r2SCAN+rVV10 run on RuPo2 (Pnnm) finished: calculated bandgap energy = 0.00 eV
DFT (PBE) run on intermetallic Fe₃Al (Pm3̄n) finished: theoretical density = 6.67 g/cc, E_hull (compound itself excluded from the hull) = 51 meV/atom, cohesive energy Ec = 4.68 eV atom⁻¹, DOS at EF = 0.53 per eV per atom; vs experiment: Fe3Al (Fm-3m): density 6.7 g/cm³
r2SCAN meta-GGA run on Ru3SnC (Pm-3m) finished: calculated bandgap energy = 0.00 eV
PBEsol+D3 run on SbBiSeTe₂, 2D sheet, two layers, parallel, Te over Te finished: adhesion energy between the two layers = 0.237 J/m²
DFT-LDA run on hexagonal graphite (C), 2D sheet, 3 layers (remark: doubtful: the reference from which the result counts may be unsound) finished: cleavage energy Ecl = 0.13 J/m²
HSE06 hybrid DFT run on LaBiF6 (Pm) finished: mean atomic volume = 14.2 Å^3/atom
r2SCAN+rVV10 run on indium telluride (In₄Te₃) (Pnnm) finished: mean atomic volume = 32.1 Å^3/atom; vs experiment: volume 31.62 Å³/atom (diffraction)
DFT (PBEsol) run on gallium aluminum nitride (Ga₂AlN₃) (P3m1), (112̄0) surface, 7.9 Å film finished: surface energy per unit area = 2.09 J/m²
HSE06 hybrid DFT run on Y₂CdS₄ thiospinel finished: calculated bandgap energy = 2.10 eV
r2SCAN meta-GGA run on Mg₃O(CN₂)₂ (P3̄m1) finished: theoretical density = 2.71 g/cc, E_hull (compound itself excluded from the hull) = 28 meV/atom, cohesive energy Ec = 5.41 eV atom⁻¹
r2SCAN+rVV10 run on rubidium platinum carbide (Rb₂PtC₂) (P3̄m1) finished: theoretical density = 5.05 g/cc, E_hull (compound itself excluded from the hull) = -34 meV/atom, cohesive energy Ec = 4.77 eV atom⁻¹
r2SCAN meta-GGA run on Mn2IrGe (I-4m2) finished: theoretical density = 11.13 g/cc, E_hull (compound itself excluded from the hull) = 23 meV/atom, cohesive energy Ec = 4.71 eV atom⁻¹, DOS at EF = 0.43 per eV per atom